[r2SCAN] PbMg₂O₄ (space group C2/m, No. 12): effective mass of electrons = 0.28 m_0
[r2SCAN] Ga₃Rh₂Ru (space group P3̄m1, No. 164): calculated bandgap energy = 0.00 eV
[SG4] NbPt (space group Pmma), -0.8% uniaxial strain along [001]: wavenumber of the lowest-lying optical phonon at the Brillouin zone centre (negative if imaginary) = 90.02 cm-1
[r2SCAN+rVV10] C5H3NO5 (space group C2/c): average QTAIM charge of C = 0.65 e, average QTAIM charge of H = 0.33 e, average QTAIM charge of O = -0.91 e, average QTAIM charge of N = 0.30 e
[GW (G0W0@r2SCAN)] alpha-Si3N4 (space group P31c), +2.25% shear strain between [0001] and [11-20]: calculated smallest direct gap = 6.587 eV; vs observed: unstrained Si3N4 (P31c): optical gap 5.6 eV (powder, diffuse reflectance edge)
[r2SCAN+rVV10] SnY₄AsSe₂ (space group P2/m, No. 10): stiffness matrix element C46 = 19.7 GPa
[r2SCAN] trigonal Te (space group P3₁21, No. 152): explicit (electron-phonon) part of the temperature derivative of the energy gap at 300 K = -0.20 meV/K, electron-phonon zero-point renormalization of the band gap (fixed lattice) = -18 meV, fixed-lattice el-ph ΔEg(300 K) including ZPR = -65 meV
[r2SCAN] Hf3TiAl8 (space group R3m): titanium electric field gradient (Vzz) = -0.05 ×10²¹ V/m², EFG asymmetry parameter η at the Ti site = 0.00, Ti quadrupolar coupling magnitude = 0.300 MHz, highest-frequency Ti NQR line = 0.064 MHz
[r2SCAN] TaPd (space group P4/nmm): average QTAIM charge of Ta = 0.85 e, average QTAIM charge of Pd = -0.85 e
[r2SCAN] Ga₄LaCa (space group Immm, No. 71): formation energy = -0.69 eV per atom
[PBEsol] MgSiO₃ (space group R32, No. 155), external pressure of 2 GPa: average volume per atom = 8.6 Å3/atom; vs observed: MgSiO3 (Pbca) at ambient pressure: volume 10.40 Å³/atom (diffraction)
[r2SCAN] Sr14Nb6O29 (space group P1): density ρ = 4.86 g/cm^3